First-principles data

Compound & Space group & Case & Functional & Result & experimental value \\
\hline
Fe$_3$B & Pnma & +2% biaxial strain in the (010) plane, other dimensions held & PBEsol+DMFT & electronic heat capacity coefficient γ 56.44 mJ/(mol K²) & - \\
CsClO$_4$ & P4/n & - & a learned potential, harmonic, on a structure that the potential relaxed and DFT didn't & ratio of the lowest phonon gap's upper edge to its lower (1 if there is no gap) by a learned potential 3.59; zero-point energy by a learned potential 81.8 meV per atom; vibrational entropy at 298 K by a learned potential 165.0 J/(mol K) & CsClO4 (Pnma): standard entropy = 175.1 J/(mol K) (298.15 K, evaluated compilation) \\
La$_2$Ir$_3$Sn$_5$ & Cmc2$_1$ & - & DFT (r2SCAN) & energy above hull 0.0 meV/atom; cohesive energy 5.25 eV/atom; states at Fermi level 0.53 per eV per atom; unenhanced Sommerfeld coefficient 12.5 mJ/(mol K²); density 10.78 g/cm³; formation energy with spin-orbit coupling -0.685 eV/atom & - \\
MgZr$_5$Ni$_6$ & Immm & - & DFT (r2SCAN) & energy above hull 86 meV/atom; cohesive energy 5.17 eV/atom; states at Fermi level 0.80 per eV per atom; unenhanced Sommerfeld coefficient 22.6 mJ/(mol K²); density 7.12 g/cm³ & - \\